First-principles data

Ba4Lu3HO7I2 [I4mm] / an estimate of Ce³⁺'s light (PBEsol ΔSCF and a learned potential's force constants, scaled to measurement) / est. Ce(III) 5d-to-4f transition energy in emission 2.16 eV